First-principles data

formula & symmetry & system & measured & method & remark & result \\
\hline
Cu2GeS2Se & Imm2 & +1% biaxial strain in the (001) plane, other dimensions held & - & GGA-PBEsol & - & lowest optical phonon at the zone centre (negative if imaginary) 68.84 cm⁻¹ \\
rhombohedral boron nitride & - & +2% axial strain in the [11$\bar{2}$0] direction & unstrained BN (P63/mmc): thermal conductivity = 390 W/(m K) (polycrystal, in the basal plane, 295 K, steady state); unstrained BN (zincblende, F-43m): thermal conductivity = 7.4 W/(cm K) & rev-vdW-DF2 & - & lowest optical phonon at the zone centre (negative if imaginary) 743.7 cm⁻¹; mean lattice thermal conductivity at 300 K 330.8 W/(m K); lattice thermal conductivity across the c axis at 300 K 491.4 W/(m K); mean lattice thermal conductivity at 300 K with a single isotope of each element 384.0 W/(m K) \\
Cu2InAlTeSe3 & P1 & - & - & MACE-MPA-0+D3(BJ) (machine-learned potential) & - & lowest optical phonon at the zone centre (negative if imaginary) 50.87 cm⁻¹ \\
Ba2Sc2O5 & P4/mmm & at 9 GPa & - & HSE06 & - & lowest optical phonon at the zone centre (negative if imaginary) 96.09 cm⁻¹ \\
rock-salt indium arsenide & - & +2% biaxial strain in (001), no Poisson relaxation & - & HSE06 & - & lowest optical phonon at the zone centre (negative if imaginary) 79.30 cm⁻¹ \\
tetragonal BaLa$_2$InN & #123 & - & - & PET-OMat-S (machine-learned potential) & - & lowest optical phonon at the zone centre (negative if imaginary) -79.08 cm⁻¹ \\
rhombohedral Al$_7$P$_2$As$_3$Sb$_2$ & #160 & - & - & SevenNet-l3i5 (machine-learned potential) & - & lowest optical phonon at the zone centre (negative if imaginary) 34.72 cm⁻¹ \\
tetragonal In$_4$As$_2$PSb & #82 & +2% biaxial strain in (001), no Poisson relaxation & - & PET-MAD-S 1.6 (machine-learned potential) & - & lowest optical phonon at the zone centre (negative if imaginary) 56.16 cm⁻¹ \\
tetragonal Ba$_2$Sr$_2$P$_2$O & #139 & - & - & MACE-MPA-0 (machine-learned potential) & - & lowest optical phonon at the zone centre (negative if imaginary) 55.21 cm⁻¹ \\
tetragonal Au$_5$AgSb & #123 & - & - & PET-OMat-S (machine-learned potential) & - & lowest optical phonon at the zone centre (negative if imaginary) 39.21 cm⁻¹ \\
monoclinic tungsten diarsenide (WAs$_2$) & #12 & -1.2% (010) biaxial strain & - & PET-OMat-S (machine-learned potential) & - & lowest optical phonon at the zone centre (negative if imaginary) 124.5 cm⁻¹ \\
Ba4Zn & I4/mmm & - & - & r²SCAN & - & lowest optical phonon at the zone centre (negative if imaginary) 22.75 cm⁻¹ \\
monoclinic C$_7$H$_4$F$_2$Se & #11 & external pressure of 1 GPa & - & HSE06+D3 & - & lowest optical phonon at the zone centre (negative if imaginary) 19.48 cm⁻¹ \\
rhombohedral boron monoselenide (BSe) & #166 & external pressure of 1.5 GPa & - & rev-vdW-DF2 & - & lowest optical phonon at the zone centre (negative if imaginary) 128.2 cm⁻¹ \\
rhombohedral Li$_3$MoS$_3$F$_3$ & #146 & - & - & GGA-PBEsol & - & lowest optical phonon at the zone centre (negative if imaginary) 38.99 cm⁻¹ \\
cubic gold(I) nitride (Au$_3$N) & #221 & - & - & HISS & - & lowest optical phonon at the zone centre (negative if imaginary) 41.28 cm⁻¹ \\
CaMg2Bi2 & P-3m1 & -0.75% biaxial strain in the (0001) plane & unstrained CaMg2Bi2 (P-3m1): thermal conductivity = 2.91 W/(m K) (polycrystal, 295 K, less the electrons' part, measured total less Wiedemann-Franz electronic part); unstrained CaMg2Bi2 (P-3m1): thermal conductivity = 2.9 W/(m K) (polycrystal, 302 K, less the electrons' part) & GGA-PBEsol & - & lowest optical phonon at the zone centre (negative if imaginary) 56.59 cm⁻¹; mean lattice thermal conductivity at 300 K 4.169 W/(m K); lattice thermal conductivity across the c axis at 300 K 4.025 W/(m K); lattice thermal conductivity along the c axis at 300 K 4.457 W/(m K); mean lattice thermal conductivity at 300 K with a single isotope of each element 4.187 W/(m K) \\
rhombohedral BTO & - & external pressure of 10 GPa & - & GGA-PBEsol & doubtful: two programs disagree under PBEsol & lowest optical phonon at the zone centre (negative if imaginary) 71.34 cm⁻¹ \\
chalcopyrite silver indium telluride & - & - & - & HSE06 & - & lowest optical phonon at the zone centre (negative if imaginary) 32.34 cm⁻¹ \\
cubic TiRuFeGe & #216 & +1.5% axial strain in the [001] direction & - & r²SCAN & - & lowest optical phonon at the zone centre (negative if imaginary) 216.3 cm⁻¹ \\
cubic TiNbV$_4$ & #216 & - & - & SevenNet-0 (machine-learned potential) & - & lowest optical phonon at the zone centre (negative if imaginary) 91.47 cm⁻¹ \\
tetragonal MoRu$_3$Cu$_2$ & #123 & - & - & PET-MAD-S 1.6 (machine-learned potential) & - & lowest optical phonon at the zone centre (negative if imaginary) 64.79 cm⁻¹ \\
tetragonal Sc$_2$PtAg & #123 & - & - & MACE-MPA-0 (machine-learned potential) & - & lowest optical phonon at the zone centre (negative if imaginary) 72.22 cm⁻¹ \\
monoclinic C$_8$H$_{12}$ & #15 & external pressure of 4 GPa & - & PET-MAD-S 1.6+D3(BJ) (machine-learned potential) & - & lowest optical phonon at the zone centre (negative if imaginary) 103.8 cm⁻¹ \\